Within r²SCAN+rVV10, C6H16I2N2Pt [C2/c] is found to have a valence-band separation Ev1 − Ev2 of 0.00 eV.

Within r²SCAN+rVV10, a two-dimensional (2D) nanosheet of Hf2ZrSn2S10 [Cm, #8] (number of layers: 1) is found to have a cleavage energy Ecl of 0.27 J m⁻².

Within r2SCAN, recoil-free γ-ray resonance absorption by antimony-121 in Pt3Bi2Sb2 [P2_1/c, #14] is found to have a Sb isomer shift relative to InSb of -0.51 mm/s, a Sb quadrupole coupling constant of -4.76 mm/s, an EFG tensor eigenvalue Vzz for Sb of 10.8 ×10²¹ V/m² and a quadrupole asymmetry parameter for antimony of 0.43.

Within r2SCAN, a (1 0 1)-oriented Li3Sr3Ni4N4 surface [Immm, #71] (Li termination above Sr and, on the other side, Sr termination above Ni2N2) is found to have an averaged surface energy E_surf of 0.85 J m⁻² and an isotropic part of the mean tensile surface stress of 0.9 N/m.

K2CuSi4O10 [P2_1/m, #11] was studied in r2SCAN, where its calculated Eg (direct) equals 2.17 eV.

the β-Ga2O3(100)–VZn3 interface was studied in r2SCAN, where its specific interfacial energy equals 0.63 J m⁻².

Pt3RhO5 [P4_2/m, #84] was studied in r²SCAN+rVV10 (remark: the magnetic order is undecided), where its max. atomic moment equals 0.79 Bohr magnetons, its Js equals 0.00 T, its absolute DOS spin polarization at EF equals 0.00 % and its min(E_non-FM) − EFM equals -2 meV per magnetic atom.

EuB6 [Pm-3m, #221] was studied in r2SCAN, where its lightness in the CIE L*a*b* color space equals 56, its CIELAB a* (+ red, − green) equals -1, its CIELAB yellow-blue coordinate b* equals -10 and its metric chroma C*ab equals 10.

Within r2SCAN, NaCaPO4 [Pnma, #62] is found to have a ρ_calc of 2.98 g cm⁻³, a decomposition energy (negative if stable) of 17 meV per atom and an atomisation energy per atom of 5.41 eV atom⁻¹. Measurements on NaCaPO4 (buchwaldite, Pmn21) find a density of 3.21 g/cm³ (calculated from X-ray cell).

Lu11Sn10 [I4/mmm, #139] was studied in r2SCAN, where its magnetic moment equals 0.00 Bohr magnetons per atom.

a (0 0 1)-oriented Rb6Cu3MnTa2Se4S8 surface [Fddd, #70] was studied in r2SCAN, where its surface ionization potential (IP) equals 4.40 eV.

Within r²SCAN+rVV10, SrN4 [I4_1/amd, #141] is found to have a volume per atom of 18.3 Å^3/atom.

Within r²SCAN+rVV10, C4H4CdN6S4 [C2/c, #15] is found to have a volume per atom of 13.5 Å^3/atom. In the lab, it shows a volume of 13.90 Å³/atom (293 K, diffraction).

Lu3AlO6 [Cmc2_1, #36] was studied in r2SCAN, where its per cent change in a-axis length for a unit-cell volume change of 1 per cent equals 0.35, its per cent change in b-axis length for a unit-cell volume change of 1 per cent equals 0.39 and its percentage lattice strain Δc/c at 1% volume dilatation equals 0.26.

SrNp(PO4)2 [Cmce, #64] was studied in r²SCAN+U, where its calculated energy band gap equals 2.22 eV.

Within r2SCAN, CaGa [Pnma] is found to have an average net Bader charge per Ca atom of 1.35 e and an average net Bader charge per Ga atom of -1.35 e.

Within HSE06, CsCu2P [I4_1/amd, #141] (P = 2 GPa) is found to have a volume per atom of 29.4 Å^3/atom.

Within HSE06 + SOC, electrons in CoSc7Cl12 [R-3] (remark: The electrons are so heavy that they may hop rather than move in bands, which the calculation assumes) is found to have a thermopower S with 1e+18 carriers/cm³ at room temperature of -747 μV/K, a thermopower S with 1e+19 carriers/cm³ at room temperature of -549 μV/K, a thermopower S with 1e+20 carriers/cm³ at room temperature of -350 μV/K and a thermopower S with 1e+21 carriers/cm³ at room temperature of -146 μV/K.

Within PBEsol, beta1-Cu3Al [Fm-3m] (-1% uniaxial strain along [001]) is found to have a frequency of the lowest Γ-point optical mode (negative values denote imaginary frequencies) of 161.4 cm⁻¹.

PF3 [Ama2] (at 8 GPa) was studied in SG4, where its calculated energy band gap equals 5.53 eV.

Within r²SCAN+rVV10, a random alloy of InP0.756Sb0.244 [F-43m] is found to have a volume per atom of 27.5 Å^3/atom.

Within r2SCAN, Fe3Ni3Pt2 [Pmmm, #47] is found to have a G of 93.7 GPa, a Young's modulus (Y) of 245 GPa, a Poisson's ratio of 0.30, a ρ_calc of 12.2 g cm⁻³, a bulk modulus B of 208 GPa and an elastic anisotropy (universal index) of 0.59.

The Ca_Y defect in spinel Y2MgS4 was studied in r²SCAN with HSE06 band edges (remark: further charges may be stable), where its acceptor ionization energy (0/-) equals 0.50 eV and its trap depth Ec − Et (0/-) equals 2.29 eV.

MgCd3Te4 [P-43m, #215] was studied in HSE06 + SOC, where its intrinsic carrier concentration at 900 K equals 5.1e+14 cm^-3.